Compound; Space group; System; Functional; Remark; Result; measured
AcAsIrO; P4/nmm, no. 129; -; DFT (r2SCAN); -; "width of the hyperbolic frequency range 0.47 eV; mean imaginary part of the interband dielectric function from 800 to 2500 nm 5.2"; -
Cu2GaZn3; P-3m1, no. 164; -; DFT (r2SCAN); -; net magnetization 0.00 μ_B/atom; -
Au4La5Li2Y; I4mm, no. 107; -; MACE-MPA-0 (machine-learned potential); -; lowest ω_opt(Γ) (< 0 if imaginary) 19.22 cm^-1; -
F3KSr; Pmmn, no. 59; strontium monovacancy, in the growth limit that most favours this defect; r²SCAN with HSE06 band edges; By its imaginary polar vibration the perfect crystal would distort at 0 K, and these numbers are for the undistorted form; formation energy (EF = Eg/2) -2.36 eV; -
CSe2; Pbcn; at 2 GPa; rVV10; -; average volume per atom 24.6 A^3/atom; -
C; Fd-3m; Ag on C's site, in the growth that favours it most; r²SCAN with HSE06 band edges; -; "formation energy in the +3 charge state with the Fermi level at the valence band maximum 12.99 eV; formation energy in the +2 charge state with the Fermi level at the valence band maximum 12.37 eV; formation energy in the +1 charge state with the Fermi level at the valence band maximum 12.98 eV; formation energy in the 0 charge state with the Fermi level at the valence band maximum 15.04 eV; formation energy in the -1 charge state with the Fermi level at the valence band maximum 18.13 eV; formation energy in the -2 charge state with the Fermi level at the valence band maximum 22.67 eV"; -
Gd4CCl6; Pbam; -; r²SCAN+rVV10; -; net magnetization 0.00 μ_B/atom; -
UPu4O10; I4/m; -; r²SCAN+U; -; net magnetization 1.20 μ_B/atom; -
C10H4F3NO2S; P21/c; -; HSE06+D3(BJ); -; average volume per atom 11.4 A^3/atom; volume = 11.35 Å³/atom (120 K, diffraction)
LaCuOSe; P4/nmm; -; DFT (r2SCAN); -; B0 83 GPa; -
Cu3In2Pt3; Pmmm, no. 47; -; DFT (r2SCAN); -; "In 5p orbital occupancy per atom 2.3; normalized first moment of the occupied In 5p projected density of states about EF -4.57 eV"; -
InGaS2; P2/m; (011) surface; r²SCAN+rVV10; -; surface energy γ 0.73 J/m^2; -
C14H14N2O5; P-1; -; r²SCAN+rVV10; -; "m*_DOS (electrons) 5.4 m0; effective density of states at the conduction band edge at room temperature 3.1e+20 cm⁻³; spacing of the two lowest CBs 0.20 eV; hole effective mass 5.7 m0; hole density-of-states effective mass 5.1 m0; effective density of states for holes at room temperature 2.9e+20 cm⁻³"; -
Ba2KN4Re; P2_1, no. 4; -; r²SCAN shifted to the HSE06 gap; -; "E_onset (direct absorption, α = 1/μm) 3.79 eV; calculated onset energy in excess of the band gap Eg 0.14 eV; E_onset (direct absorption, α = 10/μm) 3.98 eV; α_dir(589 nm) 0.00 per μm; photovoltaic efficiency limit of a 0.5 μm film from direct optical transitions 0.4 %"; -
anti-K2NiF4-type As2Ca4O; -; -; DFT (r2SCAN); -; splitting of the top two valence bands 0.00 eV; -
CsLiHgF6; P3m1; -; DFT (r2SCAN); -; "theoretical density 4.298 g cm⁻³; ⟨dNN⟩ 2.062 Å; cell length a 5.936 Å; average Li-site bond length (12 nearest neighbors) 2.973 Å"; -